DFT results

DFT (r2SCAN) gives ScCu₄Ag in F4̄3m (remark: metallic, and in good metals electrons carry most of the heat) a bulk modulus divided by modulus of rigidity of 2.56, a longitudinal sound velocity of 4.97 km/s, a shear-wave speed cs of 2.52 km/s, a mean sound velocity vm of 2.82 km/s, a Debye temperature TD of 350 K and a κ_min of 0.96 W/m-K.
MACE-MPA-0 (machine-learned potential) gives Nb2Rh2In in I4/mmm a compression modulus of 119 GPa.
MACE-MPA-0+D3(BJ) (machine-learned potential) gives CaO₄Br₂ in Ccce (at the lattice parameters of SrO₄Br₂) (remark: without LO-TO splitting) a highest optical phonon frequency at Γ of 687 1/cm.
optB86b-vdW gives CsCdAuS₂ in Cmme a V/N of 28 Å^3/atom. Experiment gives it a volume of 27.93 Å³/atom (diffraction).
DFT (r2SCAN) gives a self-trapped electron in LuBi3O6 in R-3 an energy gain of the trapped state over the delocalized state of 0.48 eV, a trap level below the conduction band edge of 1.93 eV, a distortion energy E_dist of 1.45 eV and a hopping energy barrier E_hop of 0.32 eV.
r2SCAN+rVV10 gives Ta₂CrB₂ in P4/mbm a magnetic moment of 0.0 μB per atom.
SCAN+rVV10 predicts that K₂Ca₂SbBi in P4mm has a calculated minimum vertical band gap of 1.732 eV.
r2SCAN+U predicts that La4Ti5Si4O22 in C2/m has a V/N of 12 Å^3/atom.
DFT (r2SCAN) predicts that SbP₂O₇ in P2₁/c has an energy above the convex hull of 0.0 meV/atom, a cohesion energy of 4.97 eV/atom, a density ρ of 3.69 g/cm^3 and a formation energy E_f calculated with spin–orbit coupling (SOC) of -2.049 eV/atom.
hybrid DFT (HSE06) predicts that the (1 1 2) surface of Ag₂ZnSiTe₄ in I4̄ (Te termination above Ag₂ZnSi, from the bulk band edges) has a surface electron affinity χ of 4.7 eV.
r2SCAN+rVV10 gives PaS3 in P21/m a compression modulus of 41 GPa.
hybrid DFT (HSE06) predicts that SbAs2S4 in P1 has a calculated min. direct gap of 1.85 eV and a calculated electronic band gap Eg with SOC included of 1.66 eV.
DFT (r2SCAN) predicts that NbVMoRu in F-43m has a plasma frequency of 3.45 eV, an rms electron group velocity at EF of 4.31 ×10⁵ m/s and a figure of merit ρ0λ of 19.8 ×10⁻¹⁶ Ω m².
r2SCAN+U predicts that YCrSeO₆ in P3̄1c (300 K) has a 50% thermal conductivity accumulation frequency of 91 1/cm and a 90% thermal conductivity accumulation frequency of 253 1/cm.
HISS gives YMnFeGe2 in I-4m2 a magnetic moment of 1.2 μB per atom.
r2SCAN+rVV10 gives a tetragonal BaAu₂O₄ (110)/cubic BaSnO₃ (110) junction an ideal work of separation of 1.09 J/m², a shortest interatomic distance across the interface of 1.97 Å and an interface dipole potential of 0.974 eV.
WC predicts that tetragonal ZrO₂ (remark: doubtful: it includes the strain energy of another functional's geometry) has an energy relative to the Pca21 phase of 8.24 meV/atom.
DFT (r2SCAN) gives the (100) surface of Y4C5 in Pbam (ending in Y over C) a surface energy of 1.4 J/m².
DFT (r2SCAN) gives Mg₇In₅ in C2/m a spectral extent of optical hyperbolicity of 0.00 eV and an average imaginary part of the interband relative permittivity (800–2500 nm) of 84.
DFT (r2SCAN) predicts that Ni₈AgAu in P2/m has a lowest zone-center optical phonon frequency (negative if imaginary) of 48.35 1/cm.
r2SCAN + SOC predicts that electrons in beta-GaSe in P63/mmc has a S (600 K, doping 1e+18 cm⁻³) of -620 μV K⁻¹, a S (600 K, doping 1e+19 cm⁻³) of -423 μV K⁻¹, a S (600 K, doping 1e+20 cm⁻³) of -240 μV K⁻¹ and a S (600 K, doping 1e+21 cm⁻³) of -92 μV K⁻¹.
r2SCAN+U gives TiNb3O6 in R-3 a Fröhlich polaron constant α of conduction electrons of 1.72, a polaronic binding energy of a conduction electron of 120 meV and an average longitudinal optical (LO) phonon energy of 68 meV.
optB88-vdW predicts that Y₂IrNi₃ in R3̄m (at the lattice parameters of Sc₂IrNi₃) has an electronic DOS in a window of about ±0.2 eV centered on the Fermi energy of 0.823 states/eV per atom.
r2SCAN with HSE06 band edges gives NiSi in contact with Si (111) a Schottky barrier to the conduction band of 0.597 eV and a Schottky barrier to the valence band of 0.522 eV. Experiment gives NiSi on Si a Schottky barrier for electrons of 0.67 eV (n-type) and a Schottky barrier for holes of 0.4 eV (p-type Si, optical barrier).